Simulation summary

AgAuAl₂S₄ in #156, 3 + 3 superlattice by HSE06 => m_e* 0.47 m0
AuRhS2 in R-3m by HSE06 => calculated lowest direct bandgap 2.415 eV, harmonic mean of the directional hole effective masses 0.811 m0
Ca2MgCu3 in R-3m by r²SCAN => occupation n_3d per Cu atom 9.8, mean energy of the filled copper 3d states measured from the Fermi level -2.95 eV
Eu(NH₃)₂Br₂ in #12 by r2SCAN+rVV10 => conduction-band effective mass at 22° from [10−1] 0.37 m0, effective mass of electrons in the plane perpendicular to that direction 0.42 m0
SbAsP₂ in #160 by HSE06 => calculated band gap 0.0 eV
FePt(101) (P4/mmm) contact on RhF₃(11-20) (R-3c) by r2SCAN+rVV10 with HSE06 band edges (remark: this method failed a lab check: a barrier's change between two metals on one substrate) => electron injection barrier 1.46 eV, hole injection barrier 1.74 eV
rutile-type MnF₂ by rev-vdW-DF2 => G (polycrystalline average) 26.9 GPa, isotropic Young's modulus 73.4 GPa, isotropic Poisson's ratio 0.364, elastic modulus C11 102 GPa, elastic modulus C12 82.8 GPa, elastic modulus C13 73.6 GPa; vs observed: shear modulus = 30 GPa (single crystal, Voigt-Reuss-Hill average of measured single-crystal constants), Poisson's ratio = 0.349 (rutile, 293 K, Hill average of single-crystal constants, pulse ultrasonic), C11 = 100.2 GPa (rutile, single crystal, resonance frequency), C12 = 81.6 GPa (rutile, single crystal, ultrasonic light diffraction), C13 = 70.9 GPa (295 K, average of earlier room-temperature measurements)
CrFe₄Ir₄ in #139 by r²SCAN (remark: doubtful) => elastic modulus C13 170.8 GPa, elastic modulus C33 290.9 GPa, elastic modulus C44 136.2 GPa, maximum spin magnetic moment on a single atom 3.095 μB, isotropic Poisson ratio (VRH) 0.318, aggregate compressional wave velocity V_P 4.887 km/s
BaAg2SiS3Se in P1 by PET-OMat-S+D3(BJ) (machine-learned potential) => lowest q = 0 optical phonon frequency ν_opt (minus sign if imaginary) 20.20 cm^-1
Ba₄TaNbO₉ in #158 by r²SCAN => m_e* 1.62 m0
Sc₄Cu₃Ga in #166 by r²SCAN => ħω_p 4.64 eV, r.m.s. Fermi speed 4.60 ×10⁵ m/s, ρ·λ 10.9 ×10⁻¹⁶ Ω m², smallest principal plasma frequency 4.56 eV, maximum Drude plasma frequency 4.68 eV, product of resistivity and electron mean free path along the most favourable axis 10.6 ×10⁻¹⁶ Ω m²
NiSb₂Se₄ in #12 by HSE06 => calculated smallest direct gap 1.31 eV, calculated E_gap with SO coupling 1.24 eV